1. Ba12InSi5 (space group Immm): DFT (r2SCAN) atomic volume 41.5 Å³/atom
2. Ta4V6GaSi (space group P-3m1): DFT (r2SCAN) atomic volume 14.8 Å³/atom
3. VSc2N3 (space group P63/mmc, hexagonal): DFT (r2SCAN) atomic volume 10.2 Å³/atom
4. Cs3K2AuBi2 (space group R-3m): DFT (r2SCAN) atomic volume 43.3 Å³/atom
5. ZnAg3F7 (space group Cm, monoclinic): DFT (r2SCAN) atomic volume 13.6 Å³/atom
6. GaZnAg (space group P3m1, trigonal): DFT (r2SCAN) atomic volume 16.2 Å³/atom
7. ordered BaZr0.5Ti0.5O3 (space group Fm-3m, cubic), +0.75% uniaxial strain along [111]: MACE-MPA-0 (machine-learned potential) atomic volume 14.3 Å³/atom
8. AcInNa2I6 (space group R3, rhombohedral): r2SCAN+rVV10 atomic volume 42.6 Å³/atom
9. ordered Cs0.5Rb0.5S (space group Imm2, orthorhombic): DFT (PBEsol) atomic volume 38.7 Å³/atom
10. TaAlPb2O6 (space group Fm-3m, cubic): DFT (LDA) atomic volume 11.7 Å³/atom
11. alpha-CaZn2P2O8: hybrid DFT (HSE06) atomic volume 12.9 Å³/atom
12. Y4Sn3Ge (space group Cm): DFT (r2SCAN) atomic volume 26.4 Å³/atom
13. Ti6GaSi (space group P-6m2): DFT (r2SCAN) atomic volume 15.8 Å³/atom
14. Hf5ScN3 (space group C2/m, monoclinic): DFT (r2SCAN) atomic volume 15.4 Å³/atom
15. Bi6PbTe10 (space group R-3m, rhombohedral): r2SCAN+rVV10 atomic volume 35.0 Å³/atom [expt.: volume 33.75 Å³/atom (diffraction)]
16. BaS6 (space group C2/c, monoclinic): DFT (PBEsol) atomic volume 25.6 Å³/atom